Simulation summary

According to DFT (PBEsol), ordered Ba$_{0.2}$Ca$_{0.8}$O (space group C2/m, #12) has an ε$_∞$ (isotropic average) of 4.006 and a mean long-wavelength refractive index of 2.002. Experimentally, SrO (Fm-3m) has an electronic permittivity of 3.46 and a refractive index of 1.88 (rock-salt, at 535 nm). According to DFT-LDA, rock-salt SrO (space group Fm-3m, #225) has an ε$_∞$ (isotropic average) of 3.899, a mean long-wavelength refractive index of 1.974 and a Δn (n$_e$ − n$_o$) of 0.000. According to DFT-LDA, SbAsP6 (space group R3) (remark: doubtful) has an ε$_∞$ (isotropic average) of 19.76 and a mean long-wavelength refractive index of 4.445. According to AM05, ordered Si$_{0.5}$Ge$_{0.5}$ (space group P2$_1$, #4) (remark: doubtful) has an ε$_∞$ (isotropic average) of 27.19 and a mean long-wavelength refractive index of 5.215. At the DFT (PBEsol) level, LiScRhAs (space group F-43m, #216) (remark: doubtful) shows an ε$_∞$ (isotropic average) of 20.07 and a mean long-wavelength refractive index of 4.480. At the SOGGA11 level, B$_2$PAs (space group P-4m2, #115) (under 4 GPa pressure) (remark: doubtful) shows an ε$_∞$ (isotropic average) of 10.03 and a mean long-wavelength refractive index of 3.167. According to DFT (PBEsol), MgSnP$_2$ (space group I-42d, #122) (+1.2% uniaxial strain parallel to [110]) (remark: doubtful) has an ε$_∞$ (isotropic average) of 9.467 and a mean long-wavelength refractive index of 3.077. According to DFT (PBEsol), B$_6$NP$_5$ (space group P3m1, #156) (remark: doubtful) has an ε$_∞$ (isotropic average) of 8.920 and a mean long-wavelength refractive index of 2.987.